Computed values

[DFT (PBEsol)] Pb2AlTaO6 (space group P4/mmm), P4/mmm order with 67% unlike pairs: average volume per atom = 12.1 Å3/atom
[r2SCAN+U] LiCrVO4 (space group Imma): average volume per atom = 10.1 Å3/atom
[r2SCAN+rVV10] PoO₃H₂ (space group P2₁2₁2₁): average volume per atom = 10.6 Å3/atom
[r2SCAN meta-GGA] tungsten iron beryllium silicide (WFe₄Be₂Si) (space group I4/mcm): average volume per atom = 11.4 Å3/atom
[r2SCAN meta-GGA] intermetallic Co₂₅Ni₄ (space group I-43m): average volume per atom = 10.8 Å3/atom
[DFT (PBEsol)] Pt2CuZn (space group Pmm2): average volume per atom = 13.8 Å3/atom
[r2SCAN meta-GGA] SnZrSe₂S₂ (space group P-4): average volume per atom = 31.4 Å3/atom
[r2SCAN meta-GGA] intermetallic Ta₄Nb₄NiPd₃ (space group I4mm): average volume per atom = 16.6 Å3/atom
[r2SCAN meta-GGA] IrPd2In3 (space group Cmmm): average volume per atom = 17.2 Å3/atom
[r2SCAN+rVV10] Cu₂AgAsTe₄ (space group I-42m): average volume per atom = 27.5 Å3/atom
[r2SCAN meta-GGA] scandium gallium silicide (Sc₅GaSi₂) (space group I4/mcm): average volume per atom = 20.0 Å3/atom
[PET-OMat-S (machine-learned potential)] intermetallic TiMnPtIn (space group F-43m): average volume per atom = 15.5 Å3/atom
[GFN1-xTB (tight binding)] In₄P₃N (space group Cm): average volume per atom = 24.3 Å3/atom
[PET-OMat-S (machine-learned potential)] In2Au2Sn3 (space group I4/mmm), +0.5% uniaxial strain along [010]: average volume per atom = 24.7 Å3/atom
[DFT (PBEsol)] KNa2PO3S (space group Cm): average volume per atom = 16.4 Å3/atom
[r2SCAN meta-GGA] AlBa₃HO₄ (space group Pnma): average volume per atom = 17.3 Å3/atom; vs measured: volume = 17.20 Å³/atom (293 K, diffraction)